Computed values

CaVRh2 in No. 123 | r2SCAN | bulk modulus B: 123 GPa
FeNi3Zn2 in No. 123 | r2SCAN | bulk modulus B: 170 GPa
W2PtIr in No. 38 | PBEsol | bulk modulus B: 338 GPa
Ag2PbSnCl6 in No. 146 | PBEsol | bulk modulus B: 29 GPa
Ti6AlSb in No. 200 | PBEsol | bulk modulus B: 124 GPa
Al3AsTe3 in Cm | r2SCAN+rVV10 | bulk modulus B: 44 GPa
ZnCoTeO6 in No. 163 | r2SCAN+U | bulk modulus B: 155 GPa
Bi2ZnSe4 in No. 12 | r2SCAN+rVV10 | bulk modulus B: 36 GPa
ordered Cs0.5Rb0.5Ni6In7 in No. 160 | r2SCAN+rVV10 | bulk modulus B: 47 GPa
zincblende AlP in No. 216 | r2SCAN+rVV10 | bulk modulus B: 92 GPa [observed: bulk modulus 95 GPa]
AlSiAsSe in P3m1 | r2SCAN+rVV10 | bulk modulus B: 33 GPa
ordered Sc3GeTe1.5S0.5 in No. 12 | r2SCAN | bulk modulus B: 76 GPa
half-Heusler ScPtSb in F-43m | r2SCAN | bulk modulus B: 124 GPa
ordered In0.25Al0.75P0.75Sb0.25 in No. 156 | MACE-MPA-0 (machine-learned potential) | bulk modulus B: 73 GPa
Y6Cu6In2Ge in No. 12 | PET-OMAD-S (machine-learned potential) | bulk modulus B: 74 GPa
Ca2PdGa3 in No. 8 | r2SCAN | bulk modulus B: 64 GPa
YMg3Ni8 in No. 160 | r2SCAN | bulk modulus B: 135 GPa
Sr2CaSn2 in No. 127 | r2SCAN | bulk modulus B: 34 GPa
Sc8PTe4S3 in No. 166 | r2SCAN | bulk modulus B: 84 GPa
ScPtZn in Cmcm | r2SCAN | bulk modulus B: 133 GPa
Ba2In2Ge in No. 12 | r2SCAN | bulk modulus B: 32 GPa
SrAuF4 in No. 140 | r2SCAN | bulk modulus B: 69 GPa
Mo2C in No. 60 | r2SCAN | bulk modulus B: 308 GPa [observed: bulk modulus 307 GPa (by high-pressure x-ray diffraction)]
ordered MgSe0.8S0.2 in No. 71 | r2SCAN+rVV10 | bulk modulus B: 70 GPa